[r2SCAN meta-GGA] In2S3 (I41/amd): bulk modulus K = 57 GPa [measured: bulk modulus 57 GPa (powder, 300 K, synchrotron X-ray diffraction in a diamond anvil cell)]
[r2SCAN meta-GGA] Sc4Ni2Pd (R-3m): interband part of Im ε(ω) at a photon energy of 0.5 eV = 60, interband part of Im ε(ω) at a photon energy of 0.75 eV = 52, interband part of Im ε(ω) at a photon energy of 1 eV = 33, interband part of Im ε(ω) at a photon energy of 1.25 eV = 20, interband part of Im ε(ω) at a photon energy of 1.5 eV = 14, interband part of Im ε(ω) at a photon energy of 2 eV = 11